First-principles data

[r2SCAN] EuZn2As2 in P-3m1: bulk modulus = 63 GPa
[r2SCAN+U] MgFe5O9 in P-1: bulk modulus = 194 GPa
[r2SCAN] DyZr3Ir2 in Pmc2_1: bulk modulus = 124 GPa
[r2SCAN] CaLa2Zn6 in P6/mmm: bulk modulus = 54 GPa
[PET-OMAD-S (machine-learned potential)] TiTaNb2 in F-43m: bulk modulus = 141 GPa
[r2SCAN] Ni7Pt4 in P-1: bulk modulus = 213 GPa
[r2SCAN] Y3Ni7Ge4 in Immm: bulk modulus = 131 GPa
[PET-MAD-S 1.6 (machine-learned potential)] La2Zn2AlGa in Cm: bulk modulus = 49 GPa
[EAM (force field)] Pd4Au2Ag3 in C2/m: bulk modulus = 156 GPa
[SevenNet-0 (machine-learned potential)] VMo5Al2 in P-4m2: bulk modulus = 218 GPa
[r2SCAN+U] monazite-type CeAsO4: bulk modulus = 107 GPa
[r2SCAN] VNiAl in P4mm: bulk modulus = 167 GPa
[r2SCAN] Ni2Pd6CuAu3Al6 in Cm: bulk modulus = 161 GPa
[MACE-MPA-0 (machine-learned potential)] Al2AuCu9 in P-3m1: bulk modulus = 130 GPa
[r2SCAN] Hf2FeRu in P4/mmm: bulk modulus = 183 GPa
[r2SCAN] Rh2AuAl8 in C2/m: bulk modulus = 134 GPa
[PET-OMat-S (machine-learned potential)] VMoSi3Ge in Cm: bulk modulus = 172 GPa
[r2SCAN+rVV10] Zn2Te3O8 in C2/c: bulk modulus = 55 GPa
[PBEsol] Mn2GeSi in P21: bulk modulus = 211 GPa
[r2SCAN] Ti6InBi in Amm2: bulk modulus = 96 GPa
[r2SCAN] BaGa4O7 in Pmn2_1: bulk modulus = 42 GPa
[r2SCAN+rVV10] ZrGeSeS3 in Cmc2_1: bulk modulus = 32 GPa
[PET-OMAD-S (machine-learned potential)] W3Nb in Cmcm: bulk modulus = 257 GPa
[r2SCAN] BiTi3N3 in P4/nmm, without spin polarization: bulk modulus = 105 GPa
[r2SCAN] ScNi4Cu in F-43m: bulk modulus = 158 GPa
[r2SCAN] LiN in Pnma: bulk modulus = 72 GPa
[PET-OMat-S (machine-learned potential)] BaMoO4 in I41/amd: bulk modulus = 49 GPa [measured: BaMoO4 (scheelite, I41/a): bulk modulus 56 GPa (high-pressure synchrotron powder X-ray diffraction)]
[r2SCAN] Y8C3Se3S in R-3m: bulk modulus = 92 GPa
[r2SCAN] SnP in P-3m1: bulk modulus = 45 GPa
[PET-OMat-S (machine-learned potential)] NbNi3Ge2 in P63/mmc: bulk modulus = 178 GPa
[r2SCAN] SrRuSe3 in Pnma: bulk modulus = 66 GPa
[r2SCAN] YAgOSe in P4/nmm: bulk modulus = 84 GPa